Simulation summary

[DFT-r2SCAN] K2NdAcO4 (P2/m): atomic volume = 18.9 Å^3/atom
[r2SCAN+rVV10] Ba2Zn2As2O (No. 115): atomic volume = 23.2 Å^3/atom
[DFT-r2SCAN] intermetallic NbFe4Ir (No. 216): atomic volume = 13.0 Å^3/atom
[SevenNet-0 (machine-learned potential)] Mg3MoN4 (Pmn21): atomic volume = 13.1 Å^3/atom
[DFT-r2SCAN] Bi11O16(PO4) (No. 1): atomic volume = 16.9 Å^3/atom
[DFT-r2SCAN] Cu2HfTe2Se (No. 12): atomic volume = 24.2 Å^3/atom
[DFT-r2SCAN] CaPbHf2O6 (Imm2): atomic volume = 13.4 Å^3/atom
[DFT-r2SCAN] YScO2(O2) (No. 13): atomic volume = 11.7 Å^3/atom
[DFT-r2SCAN] rhombohedral BFO: atomic volume = 12.4 Å^3/atom; vs observed: volume = 12.40 Å³/atom (10 K, diffraction)
[r2SCAN+rVV10] rubidium rhenium sulfide (Rb2ReS4) (No. 62): atomic volume = 29.0 Å^3/atom
[DFT-r2SCAN] intermetallic CrFeCoSn (No. 216) (remark: doubtful: the cells may be in different spin or electronic states, so their differences needn't come from the stated change): atomic volume = 14.5 Å^3/atom
[DFT-r2SCAN] Ca2Ir3PdGa4 (P-4m2): atomic volume = 18.2 Å^3/atom
[rev-vdW-DF2] C2HgN2 (No. 122), under an applied pressure of 2 GPa: atomic volume = 18.1 Å^3/atom; vs observed: C2HgN2 (I-42d) at ambient pressure: volume = 20.90 Å³/atom (diffraction)
[DFT-r2SCAN] intermetallic Y4NiGa (No. 11): atomic volume = 26.2 Å^3/atom
[r2SCAN+rVV10] Ta3Ni (P4/mmm): atomic volume = 16.0 Å^3/atom
[DFT (LDA)] Ge7C (Pm): atomic volume = 18.9 Å^3/atom
[DFT-r2SCAN] rock-salt MgS (Fm-3m): atomic volume = 17.6 Å^3/atom; vs observed: volume = 17.61 Å³/atom (diffraction)
[DFT-r2SCAN] rubidium cerium plutonium oxide (Rb3CePu2O9) (No. 8): atomic volume = 16.6 Å^3/atom
[MACE-MPA-0 (machine-learned potential)] Pd6Ge2S (P-62m) (remark: doubtful: it relaxed to a cell whose proportions differ from the given one's by over 8%): atomic volume = 15.4 Å^3/atom
[WC] TiFeTe (F-43m): atomic volume = 16.6 Å^3/atom
[DFT-r2SCAN] Li2BeSiSe4 (No. 82): atomic volume = 21.1 Å^3/atom
[CHGNet 0.3.0 (machine-learned potential)] Ca2Co4B4ON (No. 65): atomic volume = 10.6 Å^3/atom
[DFT-r2SCAN] scandium cobalt antimonide (Sc6Co2Sb) (No. 71): atomic volume = 20.2 Å^3/atom
[DFT-r2SCAN] intermetallic NiCuZn2 (No. 225): atomic volume = 12.0 Å^3/atom